formula, space group, theory, calculated band gap E_g [eV], lab value
CaZn₂N₂, "P-3m1, trigonal", an optimally tuned hybrid with spin-orbit coupling, 1.82, "band gap 1.92 eV (trigonal, isostructural to CaMg2N2, ceramic, 300 K, photoluminescence)"
TlI₇, "P2/m, monoclinic", hybrid DFT (HSE06), 1.20, -